First-principles data

Q: What does r2SCAN, at 300 K with vibrations give for SnAg3 (No. 194)?
A: The r2SCAN volume at room temperature including vibrational effects is 19.27 Å^3/atom.
In the lab, SnAg3 (Pmmn) shows a volume of 18.49 Å³/atom (diffraction).

Task: estimate the r2SCAN, at 300 K with vibrations result for BaAu4Cd2 (I4/mmm).
Answer: r2SCAN volume at room temperature including vibrational effects 22.54 Å^3/atom

Q: What does r2SCAN, at 300 K with vibrations give for IrBaSbF (No. 123)?
A: The r2SCAN volume at room temperature including vibrational effects is 23.04 Å^3/atom.

Q: What does r2SCAN, at 300 K with vibrations give for Mg4K4H3F9 (No. 223)?
A: The r2SCAN volume at room temperature including vibrational effects is 13.02 Å^3/atom.

Task: estimate the r2SCAN, at 300 K with vibrations result for SnIrMg (No. 216).
Answer: r2SCAN volume at room temperature including vibrational effects 20.40 Å^3/atom

Task: estimate the r2SCAN, at 300 K with vibrations result for Ga5Ni (No. 140).
Answer: r2SCAN volume at room temperature including vibrational effects 16.04 Å^3/atom

Task: estimate the r2SCAN, at 300 K with vibrations result for Sn3Li (No. 166).
Answer: r2SCAN volume at room temperature including vibrational effects 30.20 Å^3/atom

Q: What does r2SCAN, at 300 K with vibrations give for fergusonite-type neodymium tantalate?
A: The r2SCAN volume at room temperature including vibrational effects is 13.43 Å^3/atom.
In the lab, NdTaO4 (C2/c) shows a volume of 13.12 Å³/atom (diffraction).